Computed values

Calculations on Al4Ti2Hf (I4/mmm, tetragonal) with optB88-vdW yield a ΔHf of -0.40 eV/atom.
With r²SCAN+rVV10, we obtain for C13H14O2 (P21, monoclinic) a ΔHf of -0.19 eV/atom.
Calculations on defect chalcopyrite Al2CdTe4 with r²SCAN+rVV10 yield a ΔHf of -0.55 eV/atom.
Calculations on ordered In0.25Al0.75N (P63mc, hexagonal) with DFT-r2SCAN yield a ΔHf of -1.21 eV/atom.
With DFT-r2SCAN, we obtain for Al3Rh2NiTi2Hf (Amm2, orthorhombic) a ΔHf of -0.78 eV/atom.
With DFT-r2SCAN, we obtain for Ga6ZnAg2 (C2/m, monoclinic) a ΔHf of 0.08 eV/atom.
With r²SCAN+rVV10, we obtain for AlInSe2S (Cc, monoclinic) a ΔHf of -0.91 eV/atom.
With DFT-r2SCAN, we obtain for orthorhombic VBaS3 (Cmc21, orthorhombic) a ΔHf of -1.66 eV/atom.
With DFT-r2SCAN, we obtain for TbPmS3 (Pnma, orthorhombic) a ΔHf of -2.41 eV/atom.
With DFT-r2SCAN, we obtain for Sn3Zn4MgBa2 (P-4m2, tetragonal) a ΔHf of -0.43 eV/atom.
When InTe (I4/mcm) is measured, the formation enthalpy is -71.2 kJ/mol, or -0.369 eV/atom (298.15 K, direct synthesis in a calorimetric bomb). With DFT-r2SCAN, we obtain for InTe (R3m, rhombohedral) a ΔHf of -0.48 eV/atom.
With DFT-r2SCAN, we obtain for KLiNd2Mo4O16 (C2/c) a ΔHf of -2.61 eV/atom.